Computed values

| formula | symmetry | system | theory | volume [Å³/atom] | measured |
|---|---|---|---|---|---|
| wurtzite aluminum nitride | P63mc | (10-10) in-plane biaxial strain of -0.5% | MEAM (force field) | 10.4 | unstrained AlN (P63mc): volume = 10.43 Å³/atom (diffraction) |